Formula & Space group & System & Theory & Remark & Result & observed \\
\hline
inverse perovskite lithium barium hydride & - & (211) slab & r2SCAN & - & surface energy 0.67 J/m2 & - \\
MnSnO4 & Cmmm & - & r2SCAN+U & - & reduction limit against Li 3.46 V; capacity for Li of the first step of reduction 51 mAh/g & - \\
TaTiSn2C4 & P3m1 & - & PBEsol & - & density of states within about 0.2 eV of the Fermi level 0.213 states/eV per atom & - \\
Y2Ir3Cu & R-3m & - & r2SCAN & - & field gradient Vzz (Y) -0.88 ×10²¹ V/m²; field gradient's asymmetry (Y) 0.00; field gradient Vzz (Cu) -4.19 ×10²¹ V/m²; field gradient's asymmetry (Cu) 0.00; quadrupole coupling size (Cu) 22.3 MHz; highest NQR line (Cu) 11.1 MHz & - \\
Y5IrPd2 & Pbam & - & r2SCAN & - & mean Bader basin volume (Y) 17.9 Å³; mean Bader basin volume (Ir) 38.8 Å³; mean Bader basin volume (Pd) 36.0 Å³ & - \\
Ca(BF4)2 & C2/m & - & r2SCAN & - & hole mass (along b) 8.6 m_e; hole mass (along c) 24 m_e; hole mass (normal to the bc plane) 39 m_e & - \\
β-lithium metatitanate & C2/c & - & GW (G0W0@r2SCAN) & - & calculated band gap 5.34 eV & - \\
SrAg9Zn2 & I41/amd & - & r2SCAN & - & states at the Fermi level per eV per atom of its element (Sr 4d) 0.51; states at the Fermi level per eV per atom of its element (Ag 4d) 0.035; states at the Fermi level per eV per atom of its element (Zn 3d) 0.004 & - \\
Pb4Ge3Sn & Cm & - & r2SCAN & - & density 7.811 g/cm³; mean distance to the nearest neighbour 2.784 Å; lattice constant a 17.60 Å; lattice constant b 3.228 Å; lattice constant c 8.727 Å; β of the conventional cell 91.77 ° & - \\
CaLa2PtO6 & P21/c & - & r2SCAN & - & mean phonon frequency (Ca) 272 cm-1; mean phonon frequency (La) 125 cm-1; mean phonon frequency (Pt) 194 cm-1; mean phonon frequency (O) 394 cm-1 & - \\
Bi2Nb3Se6 & P63/mcm & - & r2SCAN+rVV10 & - & unscreened plasma energy of free electrons 2.10 eV; lowest plasmon 19.30 eV; sunlight absorbed by an opaque piece 60 %; daylight through a 10 nm film 36 %; width of hyperbolic range 0.00 eV; mean interband ε2 from 800 to 2500 nm 8.7 & - \\
Lu3ScO6 & R-3 & Sc_i & HSE06 & - & transition level above valence band (+3/+2) 4.05 eV; transition level below conduction band (+3/+2) 1.90 eV; transition level above valence band (+2/+1) 4.46 eV; transition level below conduction band (+2/+1) 1.49 eV; transition level above valence band (+1/0) 5.48 eV; transition level below conduction band (+1/0) 0.48 eV & - \\
Na2AgSb & Cmcm & - & r2SCAN+SOC & The undoped crystal's own electrons and holes change the coefficient by 10 μV/K or more up to 10¹⁸ per cm³ at 900 K, and the second set's often at heavier doping and lower temperature too. Those values hang on the gap, and on giving electrons and holes the same relaxation time. r2SCAN usually makes a gap too narrow. HSE06 gives these bands a gap of 0.99 eV & undoped Seebeck coefficient with scattering by density of states (600 K) -339 μV/K; undoped Seebeck coefficient with scattering by density of states (900 K) -340 μV/K & - \\
Rh5CuIn4 & P4/mmm & - & r2SCAN & - & permittivity at 633 nm (ε1) -1.7; permittivity at 633 nm (ε2) 18 & - \\
iridium & - & - & r2SCAN0 & - & isotropic shear modulus 284 GPa; isotropic Young's modulus 695 GPa; isotropic Poisson's ratio 0.223; elastic constant C11 718 GPa; elastic constant C12 269 GPa; elastic constant C13 269 GPa & shear modulus 210 GPa (fcc), Young's modulus 538 GPa (fcc), Poisson's ratio 0.26, C11 580 GPa (single crystal, 300 K), C12 242 GPa (single crystal, 300 K) \\
Ag5Au2Zn & Pbam & - & r2SCAN & - & unscreened plasma energy of free electrons 7.72 eV; least unscreened plasma energy over polarisations 7.40 eV; plasmonic quality −ε1/ε2 at 633 nm 5.5; sunlight absorbed by an opaque piece 13 %; daylight through a 10 nm film 48 %; width of hyperbolic range 0.00 eV & - \\